Simulation summary

Mg2PdO4 in Imma by r²SCAN => shear modulus μ 63.9 GPa, Young's modulus of elasticity 168 GPa, transverse contraction ratio 0.32, density 4.77 g/cc, bulk modulus of elasticity 152 GPa, universal anisotropy index A^U 0.65
VO2 in C2/c, No. 15 by r2SCAN+U => shear modulus μ 58.4 GPa, Young's modulus of elasticity 147 GPa, transverse contraction ratio 0.26, density 3.85 g/cc, bulk modulus of elasticity 95.7 GPa, universal anisotropy index A^U 0.39; vs experiment: VO2 (monoclinic M1, P21/c): bulk modulus 213 GPa (300 K, high-pressure powder XRD); VO2 (monoclinic, P21/c): density 4.65 g/cm³ (X-ray density)
Ti3Cr2La2Ba3O15 in Cmmm, No. 65 by r2SCAN+U => shear modulus μ 116 GPa, Young's modulus of elasticity 288 GPa, transverse contraction ratio 0.24, density 6.34 g/cc, bulk modulus of elasticity 186 GPa, universal anisotropy index A^U 0.01
Al3Ga3Zn in R3, No. 146 by r²SCAN => shear modulus μ 11 GPa, Young's modulus of elasticity 32 GPa
Er2Au in Pnma by r²SCAN => shear modulus μ 27.3 GPa, Young's modulus of elasticity 72.8 GPa, transverse contraction ratio 0.33, density 11.7 g/cc, bulk modulus of elasticity 71.7 GPa, universal anisotropy index A^U 0.76
Rh2Pd2CsO8 in P2_1/m, No. 11 by r²SCAN => shear modulus μ 24 GPa, Young's modulus of elasticity 61 GPa
IrFeTi2 in Fm-3m, No. 225 by r²SCAN => shear modulus μ 85.1 GPa, Young's modulus of elasticity 222 GPa, transverse contraction ratio 0.31, density 10 g/cc, bulk modulus of elasticity 192 GPa, universal anisotropy index A^U 0.00
Sn2Ag6Ca in P4/mmm, No. 123 by r²SCAN => shear modulus μ 16.1 GPa, Young's modulus of elasticity 44.9 GPa, transverse contraction ratio 0.39, density 7.94 g/cc, bulk modulus of elasticity 68.1 GPa, universal anisotropy index A^U 3.0